KV3O12SeTe [P6_3] by r2SCAN (remark: without LO-TO splitting) -> highest phonon wavenumber at q = 0 (without LO–TO splitting) 970 cm⁻¹
Al2GaP2Sb [P3m1] by LDA (remark: without LO-TO splitting) -> highest phonon wavenumber at q = 0 (without LO–TO splitting) 421 cm⁻¹
copper thiogallate [R-3m] by PBEsol (remark: without LO-TO splitting) -> highest phonon wavenumber at q = 0 (without LO–TO splitting) 432 cm⁻¹ [experimental value: CuGaS2 (chalcopyrite, I-42d): highest zone-centre phonon = 372 cm⁻¹ (Raman spectroscopy)]
GaBAsSb [R3m], +1.6% (0001) biaxial strain by PBEsol (remark: without LO-TO splitting) -> highest phonon wavenumber at q = 0 (without LO–TO splitting) 603 cm⁻¹
SiTiC [Cmmm] by PBEsol (remark: without LO-TO splitting) -> highest phonon wavenumber at q = 0 (without LO–TO splitting) 754 cm⁻¹
HfTaC2 [P4/mmm] by PBEsol (remark: without LO-TO splitting) -> highest phonon wavenumber at q = 0 (without LO–TO splitting) 646 cm⁻¹
Na2TiOBr4 [Imm2] by r2SCAN (remark: without LO-TO splitting) -> highest phonon wavenumber at q = 0 (without LO–TO splitting) 752 cm⁻¹
Al2W3TiC2 [P3m1] by r2SCAN (remark: without LO-TO splitting) -> highest phonon wavenumber at q = 0 (without LO–TO splitting) 690 cm⁻¹
antifluorite dilithium sulfide [Fm-3m] by PET-OMAD-S (machine-learned potential) (remark: without LO-TO splitting) -> highest phonon wavenumber at q = 0 (without LO–TO splitting) 379 cm⁻¹ [experimental value: highest zone-centre phonon = 373 cm⁻¹ (powder, Raman spectroscopy)]
B1 rubidium chloride, under 1 GPa pressure by PBE (remark: without LO-TO splitting) -> highest phonon wavenumber at q = 0 (without LO–TO splitting) 119 cm⁻¹ [experimental value: RbCl (Fm-3m): highest zone-centre phonon = 118 cm⁻¹ (film, far-infrared transmission)]
ordered AlP0.5As0.5 [P3m1], -2.4% (11-20) biaxial strain by PBEsol (remark: without LO-TO splitting) -> highest phonon wavenumber at q = 0 (without LO–TO splitting) 432 cm⁻¹
BiAgP2S6 [P2_1] by r2SCAN (remark: without LO-TO splitting) -> highest phonon wavenumber at q = 0 (without LO–TO splitting) 623 cm⁻¹
rubidium hexafluorogermanate [P-3m1] by r2SCAN (remark: without LO-TO splitting) -> highest phonon wavenumber at q = 0 (without LO–TO splitting) 603 cm⁻¹
PtAg3 [Pmmm] by PBEsol (remark: without LO-TO splitting) -> highest phonon wavenumber at q = 0 (without LO–TO splitting) 186 cm⁻¹
NbZrCN [I4_1md] by r2SCAN (remark: without LO-TO splitting) -> highest phonon wavenumber at q = 0 (without LO–TO splitting) 628 cm⁻¹
Pt3TlO4 [Fm-3m] by r2SCAN (remark: without LO-TO splitting) -> highest phonon wavenumber at q = 0 (without LO–TO splitting) 636 cm⁻¹
cubic strontium dichloride by LDA (remark: without LO-TO splitting) -> highest phonon wavenumber at q = 0 (without LO–TO splitting) 192 cm⁻¹
Al2W3Ta3 [R32] by r2SCAN (remark: without LO-TO splitting) -> highest phonon wavenumber at q = 0 (without LO–TO splitting) 325 cm⁻¹
Sn2PdAg [P-3m1] by MACE-MPA-0 (machine-learned potential) (remark: without LO-TO splitting) -> highest phonon wavenumber at q = 0 (without LO–TO splitting) 174 cm⁻¹
Ir3Hf [Pm-3m], +1.2% (001) biaxial strain by r2SCAN (remark: without LO-TO splitting) -> highest phonon wavenumber at q = 0 (without LO–TO splitting) 171 cm⁻¹
NiPdCoMn [Pmm2] by PBE (remark: without LO-TO splitting) -> highest phonon wavenumber at q = 0 (without LO–TO splitting) 244 cm⁻¹
SnGaPbH [P3m1] by r2SCAN (remark: without LO-TO splitting) -> highest phonon wavenumber at q = 0 (without LO–TO splitting) 1354 cm⁻¹
B1 cadmium monoxide by SevenNet-0 (machine-learned potential) (remark: without LO-TO splitting) -> highest phonon wavenumber at q = 0 (without LO–TO splitting) 238 cm⁻¹ [experimental value: highest zone-centre phonon = 262 cm⁻¹ (rocksalt, infrared measurements)]
ordered AlP0.5Sb0.5 [P-4m2] by PET-OMAD-S (machine-learned potential) (remark: without LO-TO splitting) -> highest phonon wavenumber at q = 0 (without LO–TO splitting) 385 cm⁻¹
Au2NaSb [Fm-3m] by PBEsol (remark: without LO-TO splitting) -> highest phonon wavenumber at q = 0 (without LO–TO splitting) 212 cm⁻¹
hexagonal close-packed titanium, under 9 GPa pressure by r2SCAN (remark: without LO-TO splitting) -> highest phonon wavenumber at q = 0 (without LO–TO splitting) 212 cm⁻¹
ScAgS2 [P6_3mc] by r2SCAN+rVV10 (remark: without LO-TO splitting) -> highest phonon wavenumber at q = 0 (without LO–TO splitting) 374 cm⁻¹
CuBe2GaS4 [I-42m] by r2SCAN (remark: without LO-TO splitting) -> highest phonon wavenumber at q = 0 (without LO–TO splitting) 558 cm⁻¹
CuBO2 [R-3m] by HSE06 (remark: without LO-TO splitting) -> highest phonon wavenumber at q = 0 (without LO–TO splitting) 944 cm⁻¹
CuIr [P4/mmm] by MACE-MPA-0 (machine-learned potential) (remark: without LO-TO splitting) -> highest phonon wavenumber at q = 0 (without LO–TO splitting) 209 cm⁻¹
ordered Ga0.25Al0.75N [P-4m2] by PET-OMAD-S (machine-learned potential) (remark: without LO-TO splitting) -> highest phonon wavenumber at q = 0 (without LO–TO splitting) 803 cm⁻¹
octalithium stannate [R-3] by r2SCAN+rVV10 (remark: without LO-TO splitting) -> highest phonon wavenumber at q = 0 (without LO–TO splitting) 656 cm⁻¹